DFT results

CuGd2O4 (I4/mmm), Cu 2p XPS peak, reference: copper, in space group 225 by r²SCAN (remark: Divalent Cu's line probably comes out about 1.5 eV too low, so even the shift's sign may be wrong) → initial-state shift 0.00 eV